Calculated properties

We ran HISS+SOC on Al₃Pd₆NbTa₂ in Cmmm and found that its atomic volume is 15.0 Å³ per atom.
When orthorhombic FeLuO₃ in Pnma is calculated with HSEsol, the atomic volume is 10.7 Å³ per atom. When it is measured, the volume is 10.94 Å³/atom (diffraction).
We ran r2SCAN+rVV10 on GaCuIBr₃ in P1 and found that its atomic volume is 30.0 Å³ per atom.
We ran r2SCAN meta-GGA on PbSi6CGe6 in Cm and found that its atomic volume is 20.4 Å³ per atom.
We ran DFT (PBEsol) on BiAg₅Mg₄ in P4/mmm and found that its atomic volume is 18.9 Å³ per atom.
When GaAlBaO₄ in Cc is calculated with r2SCAN+D4, the atomic volume is 15.2 Å³ per atom.
When Na2ZnPt2O6 in C2/m is calculated with r2SCAN meta-GGA, the atomic volume is 12.0 Å³ per atom.
We ran DFT (PBEsol) on NaCaCdAs in F-43m and found that its atomic volume is 23.5 Å³ per atom.
When Pu₃AgTl₂O₁₂ in R-3m is calculated with r2SCAN+U, the atomic volume is 16.3 Å³ per atom.
We ran r2SCAN meta-GGA on Hg₂O₂HBr in Cmmm and found that its atomic volume is 19.4 Å³ per atom.
When In₄BaTe₇ in Pmn2₁ is calculated with r2SCAN+rVV10, the atomic volume is 37.2 Å³ per atom.
We ran r2SCAN+U on Co₃Ag₅F₁₂ in P-62m and found that its atomic volume is 13.3 Å³ per atom.
When Y₄CaSe₅ in R-3m is calculated with r2SCAN meta-GGA, the atomic volume is 24.3 Å³ per atom.
When AlRu₂Sc₃ in P4/mmm is calculated with r2SCAN meta-GGA, the atomic volume is 17.4 Å³ per atom.
When Ba2BiSbO6 in R-3 (-2% biaxial strain in the (0001) plane) is calculated with r2SCAN meta-GGA, the atomic volume is 15.4 Å³ per atom. Measurements on unstrained Ba2BiSbO6 (R-3) find a volume of 15.66 Å³/atom (diffraction).
We ran DFT (PBEsol) on Al₅IrNi₂Co₂ in P2/m and found that its atomic volume is 11.9 Å³ per atom.
We ran r2SCAN meta-GGA on HfP₂ in Pnma and found that its atomic volume is 16.4 Å³ per atom.
We ran HSE06 hybrid DFT on FeRh2In in Fm-3m and found that its atomic volume is 15.0 Å³ per atom.
We ran r2SCAN+D3(BJ)-ATM on Ba4SeS2Te in Pmmm and found that its atomic volume is 36.4 Å³ per atom.
When Zr3Co3In in Cmcm is calculated with r2SCAN meta-GGA, the atomic volume is 16.8 Å³ per atom.
When Pd₂Hf₂Sc in P4/mbm is calculated with r2SCAN meta-GGA, the atomic volume is 19.4 Å³ per atom.
We ran revPBE+D3 on orthorhombic perovskite ScLaO₃ and found that its atomic volume is 13.3 Å³ per atom. When ScLaO3 (Pnma) is measured, the volume is 13.31 Å³/atom (diffraction).
When BiLi₂K in Pmmn is calculated with PBEsol+D3, the atomic volume is 27.2 Å³ per atom.
When Au₂AgBa₆N in R3 is calculated with r2SCAN meta-GGA, the atomic volume is 39.7 Å³ per atom.